Calculated properties

Mg14ZnNiO16 (P4/mmm) / r2SCAN+U / largest spin moment within a sphere 1.68 μB
CuPd3F9 (Cc) / r2SCAN+U / largest spin moment within a sphere 0.76 μB / best other order less best altermagnet -2.1 meV per magnetic atom
NiMnTe6 (R-3) / DFT-r2SCAN / largest spin moment within a sphere 3.69 μB
CuMn5Br12 (C2/m) / r2SCAN+U+rVV10 / largest spin moment within a sphere 4.55 μB
EuScGe (I4/mmm) / DFT-r2SCAN / largest spin moment within a sphere 6.88 μB
CaMg14CoO16 (Pmmm) / r2SCAN+U / largest spin moment within a sphere 2.55 μB
ScZrFeCo (F-43m) / DFT-r2SCAN / largest spin moment within a sphere 1.44 μB
VPd4Cu (Pmmm) / DFT-r2SCAN / largest spin moment within a sphere 1.49 μB
Cr4Mn3 (I4/mmm) / DFT-r2SCAN / largest spin moment within a sphere 3.77 μB
Ce3PtIn11 (P4/mmm) / DFT-r2SCAN / largest spin moment within a sphere 0.99 μB
CrRh (Cmmm) / DFT-r2SCAN / largest spin moment within a sphere 2.65 μB
Na3V(CO3)(PO4) (P21/m) / r2SCAN+U / largest spin moment within a sphere 2.26 μB
VFe4Al3 (P4/mmm) / DFT-r2SCAN / largest spin moment within a sphere 2.10 μB
LiIrF5 (C2/c) / DFT-r2SCAN / largest spin moment within a sphere 0.50 μB / best other order less best altermagnet -0.5 meV per magnetic atom
MnPd3 (Fm-3m) / DFT-r2SCAN / largest spin moment within a sphere 4.23 μB [measured: MnPd3 (I4/mmm): ordered moment = 4 μB (for Mn, give or take 0.2, by neutron diffraction, on a polycrystal)]
Ag4CuF5 (I4/m) / DFT-r2SCAN / largest spin moment within a sphere 0.78 μB
RhS2O6F2 (P-1) / r2SCAN+rVV10 / largest spin moment within a sphere 0.71 μB
ZnCoO(PO4) (P-1) / r2SCAN+U / largest spin moment within a sphere 2.92 μB
AgBi2F12 (P-1) / r2SCAN+rVV10 / largest spin moment within a sphere 0.60 μB
Gd4FeO4Se4 (C2/m) / DFT-r2SCAN / largest spin moment within a sphere 6.85 μB
MgCo2(PO4)2 (P21/c) / r2SCAN+U / largest spin moment within a sphere 2.56 μB / best other order less best altermagnet -0.3 meV per magnetic atom
TiCo2Zn (P4/mmm) / DFT-r2SCAN / largest spin moment within a sphere 1.21 μB
chromium phosphide (CrP) (Pnma) / DFT-r2SCAN / largest spin moment within a sphere 2.32 μB / best other order less best altermagnet -118 meV per magnetic atom
Mn3Te2Se2 (C2/m) / DFT-r2SCAN / largest spin moment within a sphere 4.01 μB
CaMnO2 (P4/mmm) / r2SCAN+U / largest spin moment within a sphere 4.33 μB
Rb2CuMoSe4 (Fddd) / r2SCAN+rVV10 / largest spin moment within a sphere 0.63 μB
RuPd4 (I4/m) / DFT-r2SCAN / largest spin moment within a sphere 2.05 μB
MnScInBr6 (P312) / r2SCAN+U+rVV10 / largest spin moment within a sphere 4.55 μB
La2FeRh3As4 (P-4m2) / DFT-r2SCAN / largest spin moment within a sphere 2.87 μB
Sc5Zr2 (C2/c) / DFT-r2SCAN / largest spin moment within a sphere 0.26 μB
Mn3O4 (Pbcm) / r2SCAN+U / largest spin moment within a sphere 4.21 μB / best other order less best altermagnet -15 meV per magnetic atom [measured: Mn3O4 (I41/amd): ordered moment = 4.2 μB (give or take 0.1, for Mn²⁺ on the tetrahedral site, the largest, at 10 K, by neutron diffraction, on a powder of the natural mineral)]
Mg3MnCo2 (Fd-3m) / DFT-r2SCAN / largest spin moment within a sphere 3.22 μB / mean spin splitting in the top 1 eV of filled states 0.041 eV / mean spin splitting in the bottom 1 eV of empty states 0.075 eV / largest spin polarisation of a current 43 % / best other order less best altermagnet 3.9 meV per magnetic atom